Simulation summary

We ran r2SCAN meta-GGA on RbFeCrS₃ (P2₁/m, #11) and found that its energy above hull is 14 meV/atom, its cohesive energy is 4.01 eV/atom, its states at Fermi level is 0.13 per eV per atom, its unenhanced Sommerfeld coefficient is 1.80 mJ/(mol K²) and its density is 3.65 g/cm³. We ran r2SCAN+rVV10 on (In₀.₇₁Ga₀.₂₉)₂O₃ glass (remark: a learned potential made the glass) and found that its vibrational entropy at 300 K is 2.60 k_B per atom and its zero-point energy is 63.1 meV/atom. When ScPuSe2 (R-3m) is calculated with r2SCAN meta-GGA, the energy above hull is 2 meV/atom, the cohesive energy is 4.97 eV/atom, the states at Fermi level is 0.93 per eV per atom, the unenhanced Sommerfeld coefficient is 8.76 mJ/(mol K²), the density is 8.12 g/cm³ and the formation energy with spin-orbit coupling is -1.848 eV/atom. When TaVTi4Ga2 (I4/mmm) (+2% biaxial strain in the (001) plane, other dimensions held) is calculated with PBEsol+DMFT, the electronic heat capacity coefficient γ is 74.896 mJ/(mol K²). When YNbSi (P4/nmm, #129) is calculated with PBEsol+DMFT, the electronic heat capacity coefficient γ is 10.755 mJ/(mol K²). We ran r2SCAN meta-GGA on Sr3AgAu3 (C2/m) and found that its energy above hull is 18 meV/atom, its cohesive energy is 3.34 eV/atom, its states at Fermi level is 0.50 per eV per atom, its unenhanced Sommerfeld coefficient is 8.33 mJ/(mol K²), its density is 8.21 g/cm³ and its formation energy with spin-orbit coupling is -0.696 eV/atom. We ran r2SCAN meta-GGA on CaCu₂GaAl (P4/nmm, #129) and found that its energy above hull is 97 meV/atom, its cohesive energy is 3.54 eV/atom, its states at Fermi level is 0.43 per eV per atom, its unenhanced Sommerfeld coefficient is 5.10 mJ/(mol K²) and its density is 4.96 g/cm³. When wurtzite MgTe is calculated with r2SCAN+rVV10, the volume at 300 K is 33.62 Å³/atom, the density at 300 K is 3.75 g/cm³, the static bulk modulus is 39 GPa, the bulk modulus at 0 K is 38 GPa, the bulk modulus at 300 K is 38 GPa and the heat capacity at constant pressure at 300 K is 47.0 J/(mol K). In experiments on MgTe (P63mc), the volume is 33.00 Å³/atom (diffraction) and the density is 3.85 g/cm³ (wurtzite).